First-principles data

AuIn₂SnBi [P3m1] by r2SCAN -> lowest optical phonon at the zone centre (negative if imaginary) 45.42 cm⁻¹
distrontium diphosphate [C2/m] by MACE-MPA-0 (machine-learned potential) -> lowest optical phonon at the zone centre (negative if imaginary) 58.92 cm⁻¹
MnP-type tungsten monophosphide by PET-OMAD-S (machine-learned potential) -> lowest optical phonon at the zone centre (negative if imaginary) 131.7 cm⁻¹
Ta₂CoAl₃ [R-3m] by PBEsol -> lowest optical phonon at the zone centre (negative if imaginary) 106.3 cm⁻¹, resistivity from phonons at 300 K (in the basal plane) 39.71 μΩ cm, resistivity from phonons at 300 K (along c) 32.23 μΩ cm, electron-phonon coupling constant λ 0.380, electrons' mean free path at 300 K 3.771 nm
Cu₂Si [Fm-3m], keeping the Cu₂Ge lattice by PET-OMat-S (machine-learned potential) -> lowest optical phonon at the zone centre (negative if imaginary) 128.4 cm⁻¹
chalcopyrite silver gallium disulfide [I-42d], [110] axis strained uniaxially by +1.2% by PBEsol -> lowest optical phonon at the zone centre (negative if imaginary) 34.30 cm⁻¹
Ir₂Al₃ [I4/mmm] by HSE06 -> lowest optical phonon at the zone centre (negative if imaginary) 113.9 cm⁻¹
LaAg₂GeSi [I4mm], (001) plane strained biaxially by -1.2% by r2SCAN -> lowest optical phonon at the zone centre (negative if imaginary) 86.06 cm⁻¹
Y₂CBr₂ [R-3m], +1.2% [11-20]/[0001] shear strain by LDA -> lowest optical phonon at the zone centre (negative if imaginary) 81.67 cm⁻¹
HfGe [Pnma] by PBEsol -> lowest optical phonon at the zone centre (negative if imaginary) 79.68 cm⁻¹
manganese selenogallate [I-4], (001) plane strained biaxially by -2.4% by B3LYP -> lowest optical phonon at the zone centre (negative if imaginary) 76.46 cm⁻¹
WRu₃O₈ [Immm] by PBEsol -> lowest optical phonon at the zone centre (negative if imaginary) -222.6 cm⁻¹
PbGe₇ [P-4m2] by LDA -> lowest optical phonon at the zone centre (negative if imaginary) 43.22 cm⁻¹
fluorite calcium difluoride by PBEsol -> lowest optical phonon at the zone centre (negative if imaginary) 254.0 cm⁻¹, mean lattice thermal conductivity at 300 K 9.535 W/(m K); vs experiment: thermal conductivity 9.2 W/(m K) (295 K)
muriate of potash [P6₃/mmc] by r2SCAN -> lowest optical phonon at the zone centre (negative if imaginary) 67.38 cm⁻¹
Nb2VAu2 [I4/mmm] by HSE06 -> lowest optical phonon at the zone centre (negative if imaginary) 63.76 cm⁻¹
ZnIn₂SiP₄ [I-42m] by r2SCAN -> lowest optical phonon at the zone centre (negative if imaginary) 86.38 cm⁻¹
strontium zincate [Pnma] by r²SCAN+D3(BJ)-ATM -> lowest optical phonon at the zone centre (negative if imaginary) 41.56 cm⁻¹, mean electronic relative permittivity 3.882, long-wavelength refractive index (mean over directions) 1.970
ReSSe [C2/m] by LDA -> lowest optical phonon at the zone centre (negative if imaginary) -196.4 cm⁻¹
Hg₂SiTe₄ [I-42m] by LDA -> lowest optical phonon at the zone centre (negative if imaginary) 38.79 cm⁻¹
ThTlInF6 [P-6], +3% biaxial strain in the (0001) plane, other dimensions held by PBEsol -> lowest optical phonon at the zone centre (negative if imaginary) -31.21 cm⁻¹, mean electronic relative permittivity 3.393, long-wavelength refractive index (mean over directions) 1.842
2H-vanadium(IV) telluride [P6₃/mmc] by LDA -> lowest optical phonon at the zone centre (negative if imaginary) 23.79 cm⁻¹
Ge₃SnS₃Se [R3m] by PBEsol -> lowest optical phonon at the zone centre (negative if imaginary) 47.99 cm⁻¹
HfZrSe2Te2 [C2/m], -2.4% biaxial strain in the (100) plane by r²SCAN+D3(BJ) -> lowest optical phonon at the zone centre (negative if imaginary) 65.84 cm⁻¹